| Formula | Space group | System | Functional | Remark | Result |
|---|---|---|---|---|---|
| sodalite-type Sr4Al6O12Te | - | pH: 7 | a Pourbaix diagram (r²SCAN, with tabulated energies of ions and oxides) | - | Pourbaix decomposition energy at pH 7 and 1.23 V 0.48 eV per atom; mole fraction of constituent elements other than O and H leached or evolved as gas at 1.23 V, pH 7 46 % |
| MoAl2 | I4/mmm | - | r2SCAN | - | calculated density 5.467 g/cm³; mean NN distance 2.676 angstrom; lattice constant a 3.220 angstrom; lattice parameter c 8.783 angstrom; mean Mo-site bond distance (CN = 8) 2.676 angstrom |
| Sr4RhO6 | R-3c | (02-21) surface, ending in O (out of Sr2O2) over Sr2Rh, from the bulk band edges | r2SCAN | - | surface electron affinity χ 2.99 eV |
| a-Al–Si–Ca–O (20 at.% Al, 11.4 at.% Si, 7.9 at.% Ca and 60.7 at.% O) | - | - | r²SCAN+rVV10 | a learned potential made the glass; this method failed its lab check; its conductivities tend to be low | vibrational thermal conductivity at 600 K in the Allen–Feldman model 1.20 W/m·K |
| TaWB3 | Cmcm | - | r2SCAN | - | electronic density of states N(EF) with SO coupling 0.28 per eV per atom; cohesive energy with SOC 7.29 eV per atom |
| Ti3NbCN2 | Imm2 | - | PET-OMat-S (machine-learned potential) | - | average volume per atom 11.5 Å³ per atom |
| zinc-blende InP | F-43m | interstitial As | r²SCAN+rVV10 with HSE06 band edges | further charges may be stable | (+1/+3) charge transition level above the VBM 0.21 eV; (+1/+3) charge transition level below the CBM 1.21 eV; (0/+1) charge transition level above the VBM 0.88 eV; (0/+1) charge transition level below the CBM 0.53 eV; (-1/0) charge transition level above the VBM 1.31 eV; (-1/0) charge transition level below the CBM 0.11 eV |
| Ta2NbPd8 | C2/m | - | r2SCAN | - | reflectance at 450 nm 53 %; reflectance at 550 nm 55 %; reflectance at 633 nm 54 %; reflectance at 650 nm 54 % |
| Ta5Pd2 | I4/mmm | +2.4% biaxial strain in the (001) plane | OFR2 | - | average volume per atom 17.2 Å³ per atom |
| ZnIn2SnP4 | I-42m | - | PET-OMat-S (machine-learned potential) | - | single-crystal elastic constant C44 45.71 GPa; Voigt-Reuss-Hill Poisson ratio ν_VRH 0.262; longitudinal sound speed in the polycrystalline material 4.865 km/s; S-wave velocity of the polycrystalline material 2.761 km/s; Debye temperature derived from elastic moduli 313.3 K |
| Mg2Co2Ge | P4/mbm | - | r2SCAN | - | near-Fermi-level density of states (DOS, window half-width ≈ 0.4 eV) 0.551 states/eV per atom; spin polarization around the Fermi energy 0.41 %; max. atomic spin moment ms 0.574 Bohr magnetons |
| InAl3P4 | P-43m | P on Al's site, in the growth that favours it most | r²SCAN with HSE06 band edges | - | defect formation enthalpy with the Fermi energy at midgap 1.78 eV |
| ScMn10Si2 | Cmcm | - | r2SCAN | - | electric field gradient (EFG) Vzz at scandium nuclei 1.26 ×10²¹ V/m²; asymmetry parameter of the electric field gradient at Sc 0.93; size of the Sc NMR quadrupolar coupling CQ 6.70 MHz; highest pure quadrupole resonance frequency of scandium 1.30 MHz; electric field gradient (EFG) Vzz at silicon nuclei -3.31 ×10²¹ V/m²; asymmetry parameter of the electric field gradient at Si 0.59 |
| Na2MnGaF8 | Cmmm | - | HSE06 | - | theoretical lowest direct bandgap 4.11 eV |
| Li5Cr2V3O10 | P-1 | - | r²SCAN+U | without scattering by spins | lattice thermal conductivity along the a axis at 300 K from the Boltzmann transport equation with r2SCAN+U 8.28 W/m·K; r2SCAN+U phonon thermal conductivity in the b direction at 300 K from the Boltzmann transport equation 8.99 W/m·K; lattice thermal conductivity along the c axis at 300 K (BTE, r2SCAN+U) 9.04 W/m·K; lattice thermal conductivity along the most conductive direction at 300 K (BTE, r2SCAN+U) 9.13 W/m·K; average κL at 300 K without isotope scattering (r2SCAN+U, phonon BTE) 8.72 W/m·K |
| FrLiCdTe2 | I-4m2 | - | HSE06 | - | theoretical lowest direct bandgap 2.26 eV; theoretical E_gap with SO coupling 1.94 eV; theoretical spin-orbit-corrected direct band-gap energy 1.94 eV |
| Ti3InO | Pm-3m | - | r2SCAN | - | imaginary part of the dielectric constant due to interband transitions at 0.5 eV 32; imaginary part of the dielectric constant due to interband transitions at 0.75 eV 23; imaginary part of the dielectric constant due to interband transitions at 1 eV 20; imaginary part of the dielectric constant due to interband transitions at 1.25 eV 21; imaginary part of the dielectric constant due to interband transitions at 1.5 eV 20; imaginary part of the dielectric constant due to interband transitions at 2 eV 24 |
| Co4NiSi10 | I4/mmm | - | PBEsol+DMFT | - | maximum PM-phase persistent d-shell moment 0.024 Bohr magnetons; largest instantaneous d-shell magnetic moment 1.273 Bohr magnetons |
| Y3SeBr4Cl3 | P3m1 | - | r²SCAN+rVV10 | - | energy of exfoliation 10.3 meV/Å^2; exfoliation energy 53 meV atom⁻¹; exfoliation energy for a more favorable stacking order 10.5 meV/Å^2; vacuum level difference between the two sides of the monolayer 0.34 eV |
| LiBaBiS3 | P2_1/m | - | r²SCAN+rVV10 | - | ΔHf -1.40 eV per atom |
| tetragonal Cs2AgF4 | - | - | HSE06 | - | size of the largest magnetic moment inside any silver atomic sphere 0.62 Bohr magnetons; size of the largest magnetic moment inside any fluorine atomic sphere 0.12 Bohr magnetons |
| LiCN4H2O | P-1 | free-standing 2D crystal, 2 monolayers | HSE06+D3 | - | surface electron affinity χ 0.89 eV |
| K3CaNp2O9 | P-3m1 | - | r2SCAN | - | ΔHf -2.75 eV per atom |
| CsAmTe2 | R-3m | - | r²SCAN+rVV10 | - | DOS(EF) 0.76 per eV per atom |
| bismuth orthosilicate | I-43d | - | vdW-DF2 | - | B0 60 GPa |
| Ga8N3As4Sb | P3m1 | - | vdW-DF-C09 | doubtful: it includes the strain energy of another functional's geometry | ΔHf -0.10 eV per atom |
| IrPtAl2 | Fm-3m | SL with (m, n) = (1, 1) | RPA@r²SCAN | - | ΔHf -0.89 eV per atom |
| a-Ta2O5 | - | Zn interstitial defect, site-to-site average | HSE06 | this method failed its lab check; a learned potential made the glass; the carrier often lies away from the defect | (+1/+2) charge transition level above the VBM 4.44 eV; (+1/+2) charge transition level below the CBM 0.44 eV; (0/+1) charge transition level above the VBM 4.01 eV; (0/+1) charge transition level below the CBM 0.87 eV |
| Sc6Se5S | C2/m | - | r2SCAN | - | absorption cross section per unit volume of a small sphere in water from 400 to 700 nm 30 μm²/μm³; absorption cross section per unit volume of a small sphere in water from 700 to 1350 nm 6.7 μm²/μm³ |
| CsLaHgTe3 | Cmcm | - | r²SCAN+rVV10 | - | hole mass along the a-axis 0.26 mₑ; m*h,b 1.8 mₑ; hole effective mass along the c axis 1.8 mₑ |
| Ti8CN | Fm-3m | - | HISS | - | B0 179 GPa |
| C18H14CuN8 | P-1 | (010) surface, ending in N over C (out of CH), N, H, H, C, C, H (out of CH), C, C, CNH, H, C and C | r²SCAN+rVV10 | - | outward displacement of the outermost N atoms relative to the slab centre -4.41 angstrom |